DFT results

We ran DFT-PBE on KFe2F7 (Immm) and found that its calculated minimum direct energy gap is 1.65 eV. We ran DFT-PBE on MnSe (P42cm) and found that its calculated minimum direct energy gap is 0.68 eV. Measurements on MnSe (F-43m) find a band gap of 3.4 eV (film). When Cu2NiO3 (C2/m) is calculated with r2SCAN+U, the calculated minimum direct energy gap is 1.38 eV. When TlHf2N3 (P-3m1) is calculated with r2SCAN+rVV10, the calculated minimum direct energy gap is 1.43 eV.